monoclinic In<sub>5</sub>AlAs<sub>3</sub>Sb<sub>3</sub> (Pm, monoclinic), neutral indium vacancy (site 1 of 5), 24-atom supercell, referenced to the pure elements; PBEsol (remark: doubtful); ΔE<sub>f</sub> 2.4 eV
hexagonal Zr<sub>3</sub>PdPt<sub>2</sub>Al<sub>3</sub> (P-62m, hexagonal); r2SCAN; nearest-neighbour bond length d(Pd–Al) 2.57 Å; nearest-neighbour bond length d(Pt–Al) 2.70 Å; nearest-neighbour bond length d(Zr–Pt) 2.82 Å
vacancy-ordered double perovskite Rb2SnBr6 (Fm-3m); r²SCANh; length of lattice vector a 10.748 Å [experiment: a = 10.678 Å (powder X-ray diffraction)]
monoclinic Zr<sub>3</sub>Ti<sub>6</sub>CN<sub>2</sub> (C2/m, monoclinic), biaxial ε<sub>∥</sub> = +2.4%, (001) plane; PET-MAD-S 1.6 (machine-learned potential) (remark: without LO-TO splitting); highest-frequency Γ mode without LO–TO splitting 611 cm^-1
rhombohedral La<sub>4</sub>MgZn<sub>2</sub> (R-3m, rhombohedral); r2SCAN; ρλ figure of merit along the worst transport axis 25.5 ×10⁻¹⁶ Ω m²; transport spin polarization 2 %
monoclinic CsSeO<sub>3</sub>F (P2<sub>1</sub>/c, monoclinic); r2SCAN; theoretical band gap E<sub>g</sub> 4.5 eV
TbCu4Cd (F-43m), (311) surface; r2SCAN; surface energy 1.5 J m-2
monoclinic Bi<sub>2</sub>P<sub>4</sub>O<sub>13</sub> (C2/c, monoclinic), hole transport; r²SCAN + SOC; Seebeck coefficient at 300 K and a carrier concentration of 1e+18 cm⁻³ 672 μV/K; Seebeck coefficient at 300 K and a carrier concentration of 1e+19 cm⁻³ 474 μV/K; Seebeck coefficient at 300 K and a carrier concentration of 1e+20 cm⁻³ 280 μV/K; Seebeck coefficient at 300 K and a carrier concentration of 1e+21 cm⁻³ 111 μV/K
orthorhombic W<sub>3</sub>Rh<sub>3</sub>Pt<sub>2</sub> (Pmmm, orthorhombic); r2SCAN; per-atom electron population of the occupied W(5d) states 4.9; centre of gravity of the occupied W 5d states with respect to the Fermi energy -3.46 eV; per-atom electron population of the occupied Rh(4d) states 8.2; centre of gravity of the occupied Rh 4d states with respect to the Fermi energy -3.40 eV; per-atom electron population of the occupied Pt(5d) states 8.8; centre of gravity of the occupied Pt 5d states with respect to the Fermi energy -4.64 eV
tetragonal Nb<sub>3</sub>Si<sub>2</sub> (P4/mbm, tetragonal), (100) facet, d<sub>slab</sub> = 13.4 Å; r²SCAN-L (remark: doubtful: it includes the strain energy of another functional's geometry); surface energy 2.4 J m-2
HfZrSeS5 (Pm), at 300 K; r²SCAN+rVV10; κ<sub>L</sub>,a 8.8 W/(m K); κ<sub>L</sub> along b 17 W/(m K); phonon thermal conductivity parallel to c 1.6 W/(m K)
AlInAs<sub>2</sub>(112) [zincblende (110)] with a Ba<sub>2</sub>ZrS<sub>4</sub>(001) overlayer; r²SCAN+rVV10 with HSE06 band edges; valence-band edge of Ba<sub>2</sub>ZrS<sub>4</sub> above that of AlInAs<sub>2</sub> -1.04 eV; conduction-band edge of Ba<sub>2</sub>ZrS<sub>4</sub> above that of AlInAs<sub>2</sub> -1.07 eV
Y8GeAs3Se4 (R-3m); r2SCAN; centre of gravity of the occupied As 4s states with respect to the Fermi energy -11.43 eV; per-atom electron population of the occupied As(4p) states 4.0; centre of gravity of the occupied As 4p states with respect to the Fermi energy -3.29 eV; per-atom electron population of the occupied Se(4p) states 4.7; centre of gravity of the occupied Se 4p states with respect to the Fermi energy -4.82 eV
monoclinic SrBi<sub>4</sub>Fe<sub>4</sub>TiO<sub>15</sub> (Cm, monoclinic); r²SCAN+U; average net Bader charge per Sr atom 1.64 e; average net Bader charge per Bi atom 1.93 e; average net Bader charge per Fe atom 1.87 e; average net Bader charge per Ti atom 2.31 e; average net Bader charge per O atom -1.28 e
GaSb0.622P0.378 (F-43m), random alloy; HSE06; bandgap calculated with spin–orbit coupling (SOC) 0.99 eV; theoretical E<sub>g</sub> bowing factor 2.08 eV
Sr2Pd4InAs3 (C222), Co substituting for Pd (site 1 of 3), 1 in 12; HSE06; DOS within ~0.4 eV of E<sub>F</sub> 0.412 states/eV per atom; spin polarisation of the electronic states near the Fermi level 0.29 %; total spin magnetic moment of the cell 2.206 μB; maximum local spin moment 2.064 μB
I-42d MgGeAs2(110) on Fm-3m Tl2PtCl6(100); r²SCAN+rVV10; interface separation energy 0.239 J m-2; shortest interatomic distance across the interface 2.44 Å; interface dipole 0.422 eV
Al<sub>x</sub>Ga<sub>1−x</sub>N (x = 0.1875)/In<sub>0.125</sub>Al<sub>0.625</sub>Ga<sub>0.25</sub>N heterojunction, (0001) orientation, at the in-plane lattice constant of GaN; HSE06 + SOC; conduction-band edge of In<sub>0.125</sub>Al<sub>0.625</sub>Ga<sub>0.25</sub>N above that of Al<sub>0.1875</sub>Ga<sub>0.8125</sub>N 0.120 eV; theoretical energy gap of Al<sub>0.1875</sub>Ga<sub>0.8125</sub>N 3.572 eV; theoretical energy gap of In<sub>0.125</sub>Al<sub>0.625</sub>Ga<sub>0.25</sub>N 3.817 eV
tetragonal LaNiRuGe<sub>2</sub> (I-4m2, tetragonal), neutral germanium on the nickel site, calculated in a cell of 25 atoms; vdW-DF-C09; DOS within ~0.4 eV of E<sub>F</sub> 0.695 states/eV per atom
VRu<sub>3</sub>, (111) thin film, t ≈ 9 Å, outermost Ru atoms replaced with Ir; PBEsol; ⟨d<sub>NN</sub>⟩ 2.522 Å; thickness t measured between outermost atomic centres 6.451 Å; substituent–host nearest-neighbor distance in the film 2.534 Å
cubic MnHf<sub>4</sub>S<sub>8</sub> (F-43m, cubic); r²SCAN+rVV10; elastic shear modulus 25 GPa; modulus of elasticity in tension 68 GPa
Cu2CdGeSe2S2 (C2); r2SCAN; hole effective mass at 18° from the c* axis 0.56 m_e; hole effective mass along the b axis 0.79 m_e; hole effective mass at 18° from the a axis 1.4 m_e
KSmPdO3 (C2/m); HSE06; crystallographic density D<sub>x</sub> 6.21 g cm⁻³; E<sub>hull</sub> (compound itself excluded from the hull) -23 meV/atom
Tl6WO12 (R-3); HSE06; theoretical band gap E<sub>g</sub> 1.4 eV
orthorhombic LaAg<sub>2</sub>Pt<sub>3</sub> (Cmmm, orthorhombic); MACE-MPA-0 (machine-learned potential); lowest zone-centre optic mode frequency (negative when imaginary) 28.98 cm^-1
tetragonal Mn<sub>2</sub>CoInN (P4/mmm, tetragonal), (001) plane strained biaxially by +2%, remaining dimensions unchanged; PBEsol; magnetic moment 0.7 μB per atom
Mg2Y3Sn (P-3m1); HSE06; volume per atom 27 Å3/atom
NbAu<sub>2</sub>(11-20) on top of Se(10-10); r²SCAN+rVV10 with HSE06 band edges (remark: this method failed a lab check: a barrier's change between two metals on one substrate); electron injection barrier 1.19 eV; hole injection barrier 0.39 eV
RhCuAl2 (P4/mmm); r2SCAN; lightness (L*) 71; redness (a*) 20; b* 8; colour coordinate C* (CIELAB) 22
La2PH2I (P-3m1); r²SCAN + SOC; r2SCAN band gap with spin-orbit coupling 1.60 eV
orthorhombic RbUMoO<sub>6</sub> (Imma, orthorhombic); HSE06; theoretical E<sub>g</sub> (direct) 0.43 eV
β-gallium mononitride, conduction electrons; HSE06 + SOC; Seebeck coefficient at 300 K and a carrier concentration of 1e+18 cm⁻³ -285 μV/K; Seebeck coefficient at 300 K and a carrier concentration of 1e+19 cm⁻³ -115 μV/K; Seebeck coefficient at 300 K and a carrier concentration of 1e+20 cm⁻³ -30 μV/K